Computed values

α-Al2O3 (R-3c), nearest-neighbor Mg_{Al}–Zr_{Al} pair
functional: HSE
E(1+/0) - E_VBM: 0.38 eV
E_CBM - E(1+/0): 7.73 eV
E(0/1-) - E_VBM: 6.56 eV
E_CBM - E(0/1-): 1.54 eV
E(1-/2-) - E_VBM: 7.92 eV
E_CBM - E(1-/2-): 0.18 eV

scheelite SrWO4, hole transport
functional: PBEsol on HSE06 bands+SOC
remark: The power factor isn't converged with the carriers' mesh of wavevectors; At their thermal speed the carriers would travel less than 0.5 nm between collisions, so transport in bands, which the calculation assumes, doesn't hold
carrier drift mobility in the a direction at 300 K: 2.8 cm2/V·s
drift mobility along the c axis at 300 K: 1.1 cm2/V·s

C6H4F8N2O6 (P-1), +1.6% biaxial strain in the (100) plane, other dimensions held
functional: r²SCAN+rVV10
remark: doubtful
harmonic mean of the directional hole effective masses: 5.949 m_e

KSnF3 (P-1)
functional: r²SCAN
electron effective mass along a direction 11° from [100]: 1.7 m_e
effective electron mass along a direction 12° from [010]: 2.9 m_e
me* at 11° from the ab-plane normal: 21 m_e

Cu2SnTe3 (Cc)
functional: r²SCAN+rVV10
3d-projected electron count per Cu site in the occupied bands: 9.8
centroid of the occupied Cu 3d PDOS (EF = 0): -2.69 eV
5s-projected electron count per Sn site in the occupied bands: 1.5
centroid of the occupied Sn 5s PDOS (EF = 0): -8.43 eV
5p-projected electron count per Sn site in the occupied bands: 2.2
5s-projected electron count per Te site in the occupied bands: 1.8

Ba2GdTaO6 (C2/m)
functional: r²SCAN
Curie temperature: 0.43 K
magnetic transition temperature from mean-field theory (MFT): 0.57 K
Curie–Weiss temperature: 0.57 K
magnon bandwidth: 0.068 meV
spin wave stiffness parameter Dsw: 0.21 meV Å²
exchange stiffness A: 0.00 pJ/m

Pt3Bi2Se2 (I2_13)
functional: r²SCAN+SOC
remark: The undoped crystal's own electrons and holes change the coefficient by 10 μV/K or more up to 10²¹ per cm³ at 300 K, up to 10²¹ at 600 K and up to 10²¹ at 900 K, and the second set's often at heavier doping and lower temperature too. Those values, of which some even have their sign reversed, hang on the overlap, and on giving electrons and holes the same relaxation time. r2SCAN can close a real gap. HSE06 gives these bands no gap
intrinsic carrier concentration ni at T = 300 K: 1.2e+21 cm^-3
intrinsic carrier concentration ni at T = 600 K: 1.3e+21 cm^-3
intrinsic carrier concentration ni at T = 900 K: 1.4e+21 cm^-3

VPt3 (Pm-3m), uniaxial strain ∥ [111]: -2%
functional: MN15-L
remark: doubtful
net magnetic moment μ: 0.36 μB/atom
measured: unstrained VPt3 (Pm-3m): saturation moment per atom 0.025 μB (4.2 K, high-field magnetization to 150 kOe)

monoclinic ZrO2 (P2_1/c), nearest-neighbor C_{O}–v_{O} pair
functional: r²SCAN
remark: C_O–v_O(+6) may not be converged; the host may rearrange around C_O(+4)
association energy for C_{O}[4+] + v_{O}[2+] → (C_{O}-v_{O})[6+] (positive if bound): -0.24 eV

Sr2Hf7O16 (R-3)
functional: r²SCAN
peak center of the strongest Raman line: 304 cm-1
percentage of the total Raman spectral area in the strongest line: 17
differential Raman cross section per unit volume of the strongest line: 58 ×10⁻⁹ per cm per sr
Raman efficiency summed over all modes: 330 ×10⁻⁹ per cm per sr
Tr(ε∞)/3: 4.23

Na2AcIrH8 (P-3m1)
functional: r²SCAN
hull distance: 31 meV atom⁻¹
cohesive energy (E_coh): 3.15 eV per atom
volumetric mass density: 5.70 g/cm3
formation energy with SOC: -0.522 eV per atom

MgW2Ir3 (P4/mmm)
functional: r²SCAN
formation energy from the elements: -0.34 eV per atom

VRh (Cmcm)
functional: TM
N(E) within ~0.4 eV of EF: 0.897 states/eV per atom

Cs3BiU2S9 (P-3m1)
functional: r²SCAN shifted to the HSE06 gap+SOC
n∞: 3.20
optical dielectric constant: 10.2
optical constant n at 589 nm: 3.18
birefringence in the long-wavelength limit: 0.130
optical birefringence at 589 nm: 0.306
direct optical absorption onset E_onset at 1 μm⁻¹: 0.94 eV

InGa3O6 (Cm)
functional: r²SCAN
calculated smallest valence-to-conduction band separation at the same k-point: 2.51 eV
measured: In0.5Ga1.5O3 (alloy, monoclinic beta-Ga2O3 type (dominant), C2/m): band gap 4.55 eV (film)

KTl3Cl4 (Cmmm)
functional: r²SCAN+rVV10
first-neighbor distance r(K–Cl): 3.11 angstrom
first-neighbor distance r(Tl–Cl): 3.17 angstrom

NO2 (Im-3), P = 1 GPa
functional: rVV10
calculated energy band gap: 2.59 eV

RuTeSe (P213)
functional: r²SCAN
highest lattice vibrational frequency: 278 cm-1
highest longitudinal-optic mode frequency at the Brillouin zone centre: 278 cm-1
average phonon frequency: 183 cm-1
first-moment Debye temperature: 351 K
largest gap in the vibrational density of states (VDOS): 0 cm-1
ZPE: 34.0 meV atom⁻¹

NaHf2N3 (P-3m1)
functional: vdW-DF3-opt2
lowest optical phonon frequency at Γ (imaginary shown as negative): 68.45 cm-1

Na2HgBi (Cmcm)
functional: GGA-PBEsol
remark: doubtful
N(E) within ~0.2 eV of EF: 0.306 states/eV per atom

CeV3(BO3)4 (R32)
functional: r²SCAN+U
net magnetic moment μ: 0.00 μB/atom

Na2CuPS4 (I-4)
functional: r²SCAN+SOC
spin-orbit-induced spin splitting in the valence band: 0.00 meV
conduction-band spin splitting: 8 meV

CaSn4Se6 (P1)
functional: r²SCAN+rVV10
me* at 15° from the ab-plane normal: 0.26 m_e
effective electron mass along a direction 15° from [010]: 2.7 m_e
electron effective mass along a direction 6° from [100]: 3.5 m_e

Ag7CrF12 (R-3)
functional: r²SCAN+U
⟨q_Bader⟩(Ag): 0.91 e
⟨q_Bader⟩(Cr): 2.06 e
⟨q_Bader⟩(F): -0.70 e

Mg2Rh2In3 (C2/m)
functional: r²SCAN
⟨q_Bader⟩(Mg): 1.55 e
⟨q_Bader⟩(Rh): -1.65 e
⟨q_Bader⟩(In): 0.07 e

AlSiCN (Pmn21)
functional: HSE
calculated energy band gap: 4.02 eV

SiTe2 (Fdd2)
functional: r²SCAN+rVV10
volumetric mass density: 4.43 g/cm3
ΔE vs. competing phases: 24 meV atom⁻¹
cohesive energy (E_coh): 3.33 eV per atom
measured: SiTe2 (CdI2 type, P-3m1): density 4.39 g/cm³ (pycnometry)

amorphous Ge9Se91
functional: r²SCAN with HSE06's shift
remark: a learned potential made the glass; this method failed a lab check: Tauc gap, between like materials
calculated optical band gap (Tauc): 1.557 eV

CaNb3O6 (Immm)
functional: r²SCAN
remark: may be too low, without LO-TO splitting
highest lattice vibrational frequency: 668 cm-1

VWMn2 (P4/mmm)
functional: r²SCAN
calculated energy band gap: 0.00 eV

Sr2RuRh3Si4 (P-4m2)
functional: r²SCAN
Ru NQCC (absolute value): 43.5 MHz
highest nuclear quadrupole resonance frequency of ruthenium: 13.0 MHz

HfTiAs2 (R3m)
functional: r²SCAN
small-sphere absorption in water over the 400–700 nm range: 12 μm²/μm³
small-sphere absorption in water over the 700–1350 nm range: 5.2 μm²/μm³